Computed values

orthorhombic HfNb2Si6 (C222, orthorhombic)
functional: MS2
formation energy: -0.43 eV per atom

PrAsO4 (I41/a), electrons
functional: HSE06
Seebeck coefficient at 900 K (doping 1e+18 per cm³): -767 μV/K
Seebeck coefficient at 900 K (doping 1e+19 per cm³): -569 μV/K
Seebeck coefficient at 900 K (doping 1e+20 per cm³): -372 μV/K
Seebeck coefficient at 900 K (doping 1e+21 per cm³): -181 μV/K

(1 0 0) tetragonal Zr4N5 surface (I4/m, tetragonal), 10.8 Å film
functional: r2SCAN
surface energy: 1.46 J/m²

trigonal Th2N3H (P3m1, trigonal)
functional: HSE06
theoretical least direct gap: 2.50 eV
theoretical band gap with spin-orbit coupling: 2.37 eV
density: 9.92 g/cm³
energy above competing phases: 33 meV/atom
lab value: Th2N3H (monoclinic): density 9.88 g/cm³ (powder, directly measured, not X-ray)

Sr2MnGaO5 (Ima2)
functional: r2SCAN
shear modulus: 63 GPa
Young's modulus: 161 GPa

orthorhombic Hf3PtC (Cmcm, orthorhombic)
functional: r2SCAN
volume: 17.0 Å³ per atom

monoclinic Rh3Co4Ru (Cm, monoclinic)
functional: r2SCAN
remark: doubtful
formation energy: 0.07 eV per atom

hexagonal Ti5Ge3 (P6_3/mcm, hexagonal)
functional: r2SCAN-L
lattice constant a: 7.550 Å
lattice constant c: 5.200 Å
lab value: a = 7.556, c = 5.223 Å (polycrystal, powder XRD)

rhombohedral MgCrF6 (R-3, rhombohedral)
functional: r2SCAN
largest spin moment on one atom: 1.728 μB

monoclinic K2MoO2S2 (potassium dithiomolybdate) (C2/c, monoclinic), n-type conduction
functional: r2SCAN+SOC
Seebeck coefficient at 300 K (doping 1e+18 per cm³): -628 μV/K
Seebeck coefficient at 300 K (doping 1e+19 per cm³): -430 μV/K
Seebeck coefficient at 300 K (doping 1e+20 per cm³): -232 μV/K
Seebeck coefficient at 300 K (doping 1e+21 per cm³): -55 μV/K

a-O0.6667Zr0.3333, Yb substitutional on Zr, mean over sites
functional: HSE06
remark: this method missed its lab check; a learned potential made the glass; only 1 of 6 sites gave a value
vertical level above valence band (charge -1 to 0): 0.05 eV
vertical level below conduction band (charge -1 to 0): 5.21 eV

orthorhombic Y5AlN6 (Cmmm, orthorhombic), on the lattice of Sc5AlN6
functional: PBEsol
lowest optical phonon at the zone centre (negative if imaginary): -264.1 cm⁻¹

monoclinic SrGa2UCl8 (P2/m, monoclinic)
functional: r2SCAN+rVV10
quadrupole coupling size (Ga): 18.4 MHz
highest NQR line (Ga): 9.57 MHz

hexagonal SrCo2Al9 (P6/mmm, hexagonal)
functional: r2SCAN
shear modulus: 67.3 GPa
Young's modulus: 162 GPa
Poisson ratio: 0.20
density: 3.58 g/cm³
hydrostatic bulk modulus: 91.1 GPa
universal anisotropy index: 0.09
lab value: density 3.49 g/cm³ (single crystal, measured density)

RhNb4S8 (P63/mmc)
functional: r2SCAN
states at the Fermi level: 0.33 per eV per atom

Ba2Mn2Sb2O (P63/mmc), at 300 K
functional: r2SCAN+rVV10
median free path (heat carriers): 30 nm
median speed (heat carriers): 1.8 km/s
median lifetime (heat carriers): 17 ps